DFT results

NiZr2S4 [Fd-3m] | hybrid DFT (HSE06) | calculated band gap 0.00 eV
tetragonal Sr2CaRuO6 [I4/m, no. 87] | DFT (r2SCAN) | calculated band gap 0.00 eV
tetragonal dizirconium silicide [I4/mcm, no. 140] | TM | energy of formation -0.91 eV per atom [experiment: formation enthalpy -209.2 kJ/mol]
cubic Cu3Zn [Pm-3m, no. 221] | DFT (r2SCAN) | interband ε2 (3 eV) 7.3 | interband ε2 (5 eV) 6.2
Rh3CoGa2 [P-3m1] | DFT (r2SCAN) (remark: without LO-TO splitting) | top optical phonon 235 cm⁻¹
orthorhombic ordered Ba0.5Sr0.5Si2 [Pnma, no. 62], at 300 K | DFT (r2SCAN) | median free path (heat carriers) 21 nm | median speed (heat carriers) 2.4 km/s | median lifetime (heat carriers) 8.5 ps
cubic TaIrSi [F-43m, no. 216] | PET-OMAD-S (machine-learned potential) | volume 17.1 Å³ per atom [experiment: TaIrSi (Pnma): volume 14.64 Å³/atom (diffraction)]
orthorhombic ScZrPt4Si2 [Amm2, no. 38] | DFT (r2SCAN) | mean interband ε2 from 800 to 2500 nm 15
trigonal CsLiReBr6 [P-31c, no. 163] | r2SCAN+rVV10 shifted to the HSE06 gap | onset of direct absorption at 1 per μm 2.97 eV | calculated onset above band gap 0.10 eV | direct absorption at 589 nm 0.00 per μm | efficiency of an ideal solar cell 0.5 μm thick by direct absorption 3.9 %
tetragonal Zr3Pd4Bi4 [I-42m, no. 121], hole transport | r2SCAN + spin-orbit coupling (remark: The undoped crystal's own electrons and holes change the coefficient by 10 μV/K or more up to 10¹⁹ per cm³ at 600 K and up to 10²⁰ at 900 K, and the second set's often at heavier doping and lower temperature too. Those values, of which some even have their sign reversed, hang on the gap, and on giving electrons and holes the same relaxation time. HSE06 gives these bands a gap of 0.54 eV) | highest power factor over relaxation time (with a coefficient of at least 100 microvolt per K, 300 K) 11 ×10¹⁰ W/(m K² s)
NiAs(10-10) grown on SnO2(101) | r2SCAN+rVV10 | shortest distance across 1.89 Å | interface dipole -0.892 eV
Y3Pd4In4 [Immm] | DFT (r2SCAN) | interband ε2 (0.5 eV) 85 | interband ε2 (0.75 eV) 50 | interband ε2 (1 eV) 36 | interband ε2 (1.25 eV) 25 | interband ε2 (1.5 eV) 19 | interband ε2 (2 eV) 14
Zr5Al4 [P63/mcm] | DFT (r2SCAN) | states at the Fermi level 0.68 per eV per atom
triclinic Cs2PaNp3O12 [P-1, no. 2] | r2SCAN shifted to the HSE06 gap | onset of direct absorption at 1 per μm 3.26 eV | calculated onset above band gap 0.16 eV | onset of direct absorption at 10 per μm 4.73 eV | direct absorption at 589 nm 0.00 per μm | efficiency of an ideal solar cell 0.5 μm thick by direct absorption 2.2 %
orthorhombic CaNb2O4 [Pbcm, no. 57] | DFT (r2SCAN) | electron Frohlich coupling 0.735 | electron polaron binding 42 meV | electron polaron mass 1.2 m_e | hole Frohlich coupling 0.627 | hole polaron binding 36 meV | hole polaron mass 0.76 m_e
tetragonal VW4 [I4/m, no. 87] | DFT (r2SCAN) | shear modulus 134 GPa | Young's modulus 350 GPa